formula & space group & case & method & calculated band-gap energy [eV] & measured \\
\hline
iron hemiboride & I4/mcm & (001) biaxial strain, ε = +1.2% & TM & 0.00 & unstrained Fe2B (I4/mcm): band gap = 0 eV (a metal, no gap) \\
In$_{3}$Al$_{2}$N$_{3}$As$_{2}$ & R3m & external pressure of 1.5 GPa & HISS & 0.00 & - \\
Li$_{36}$Ni$_{9}$Ge$_{2}$O$_{31}$ & C2 & - & r2SCAN+U & 1.65 & - \\
(101) Hf$_{5}$Fe$_{4}$Pd surface & P4/mmm & 6.0 Å thick & r2SCAN+rVV10 & 0.00 & - \\
RuGe & Pm-3m & - & HSE06 & 0.00 & RuGe (B20 cubic, P213): band gap = 0.15 eV (ceramic, electrical resistivity) \\
CsCu$_{3}$TiS$_{4}$ & P2$_{1}$/m & - & HSE06 & 2.55 & - \\
CsCl-type strontium monotelluride & - & - & PBE0 & 1.72 & SrTe (Fm-3m): smallest direct gap = 3.6 eV (optical spectroscopy) \\
Y$_{3}$FeZn$_{2}$ & P4/mmm & - & PBEsol & 0.00 & - \\